DFT results

W2Se3S, sheet by PBE -> softest optical mode frequency at q = 0 (negative if unstable) 101.9 1/cm
beta-Sn (I41/amd), +1% biaxial strain in the (001) plane by PBE -> calculated band-gap energy 0.0 eV [measured: unstrained Sn (I41/amd): band gap = 0 eV (a metal, no gap)]
AuPH2 (#152) by r²SCAN+rVV10 -> total magnetic moment per atom 0.0 μB/atom
CsCuHfS3 (Cmcm) by HSE06 -> calculated E_g^dir 1.66 eV [measured: band gap = 1.7 eV (powder, diffuse reflectance)]
SnCsBr2F (#63) by r²SCAN -> crystal density 4.09 g/cm³, energy above the convex hull of competing phases 109 meV atom⁻¹, E_coh 3.21 eV per atom
PbS (#225), on the lattice of PbSe by PBE -> shear modulus (VRH average) 24.23 GPa, Young's modulus E in the Hill approximation 58.36 GPa, single-crystal elastic constant C11 74.30 GPa, single-crystal elastic constant C12 12.24 GPa, single-crystal elastic constant C44 20.51 GPa, Poisson's ratio (Voigt–Reuss–Hill average) 0.205 [measured: unstrained PbS (Fm-3m): Poisson's ratio = 0.27 (polycrystal); unstrained PbS (cubic, Fm-3m): shear modulus = 33 GPa (polycrystal, 293 K, isotropic average from single-crystal data), Young's modulus = 84 GPa (polycrystal, 293 K), C12 = 29.8 GPa; unstrained PbS (galena, Fm-3m): C11 = 127 GPa (single crystal, 298 K), C44 = 25 GPa (single crystal, 298 K)]
ScAu2 (I4/mmm) by PBEsol -> bulk modulus B_0 140 GPa
GaF2 (#36) by r²SCAN -> formation energy per atom -2.4 eV per atom
Tl3Tm (#221) by PBEsol, at 300 K with vibrations -> V(300 K) from PBEsol including phonons 25.60 Å³ per atom [measured: volume = 25.22 Å³/atom (diffraction)]
Be2BC (R-3m) by PBE -> volume per atom 7 Å³ per atom
PbCuO4H4 (#7) by r²SCAN+rVV10 -> crystal density 5.48 g/cm³, energy above the convex hull of competing phases 41 meV atom⁻¹, E_coh 3.81 eV per atom
KIOF4 (Cm) by HSE06 -> calculated E_g^dir 6.89 eV
KBiPd2O4 (P4/mmm) by r²SCAN+rVV10 -> crystal density 7.71 g/cm³, energy above the convex hull of competing phases 103 meV atom⁻¹, E_coh 3.94 eV per atom, Fermi-level density of states 0.22 per eV per atom
Cu5FeBaAs2 (#25) by r²SCAN+rVV10 -> largest atomic magnetic moment 2.87 Bohr magnetons, μ_0M_s 0.00 T, unsigned degree of spin polarisation at E_F 0.0 %, energetic preference for ferromagnetism over the lowest-lying alternative ordering -60 meV per magnetic atom
Ni4Ba3P4H2 (#99) by r²SCAN -> crystal density 5.38 g/cm³, energy above the convex hull of competing phases 31 meV atom⁻¹, E_coh 4.11 eV per atom, Fermi-level density of states 0.54 per eV per atom
LiTaO3 (R-3c) by r²SCAN+rVV10, averaged at 300 K -> average effective mass of holes 2.424 m_0
Nb5Se4 (I4/m) by r²SCAN+rVV10, for the best-conducting or the mean polarisation -> lowest plasmon energy for the most conductive or the average polarisation 22.02 eV
Nb2C (#164) by PBEsol -> ρ_0λ along c 19.56 10⁻¹⁶ Ω m²
FeLaLi3N3 (#148) by r²SCAN+rVV10 -> largest atomic magnetic moment 2.78 Bohr magnetons, μ_0M_s 0.00 T, energetic preference for ferromagnetism over the lowest-lying alternative ordering -19 meV per magnetic atom
Ruddlesden–Popper TiLaLiO4 by r²SCAN+rVV10 -> formation energy per atom -3.4 eV per atom
Ta3C2N (#186) by r²SCAN -> crystal density 14.52 g/cm³, energy above the convex hull of competing phases 97 meV atom⁻¹, E_coh 8.13 eV per atom, Fermi-level density of states 0.14 per eV per atom
Pd2MgSb (#225) by r²SCAN -> α_sol (flat surface) 43 %, localized surface plasmon resonance quality factor −ε_1/ε_2 at 633 nm 0.00, reflectivity at 633 nm 39 %, visible light transmission (VLT) at 10 nm film thickness 27 %
NaKS (#215) by HSE06 -> calculated E_g^dir 3.48 eV
TaCuAg2S4 (#111) by r²SCAN -> total magnetic moment per atom 0.0 μB/atom